DFT results

r2SCAN+U run on NiIrO4 (space group Cmmm) finished: V/N = 10.4 Å3/atom
PET-OMat-S (machine-learned potential) run on Pt3NiTa4Si4 (space group P-43m) finished: V/N = 17.2 Å3/atom
PET-OMAD-S (machine-learned potential) run on zirconium monosilicide (space group C2/c) finished: V/N = 17.3 Å3/atom [experimental value: ZrSi (Cmcm): volume = 17.49 Å³/atom (diffraction)]
SevenNet-0 (machine-learned potential) run on manganese(II) telluride (space group I-4m2) (remark: doubtful) finished: V/N = 32.4 Å3/atom [experimental value: MnTe (P63/mmc): volume = 25.08 Å³/atom (diffraction)]